{"formula": "YRhGeH2", "sg": "P63/mmc", "xc": "DFT (r2SCAN)", "V/N [A^3/atom]": 13}
{"formula": "cubic SrCl₂", "xc": "DFT (PBEsol)", "V/N [A^3/atom]": 27, "observed": "volume = 28.30 Å³/atom (diffraction)"}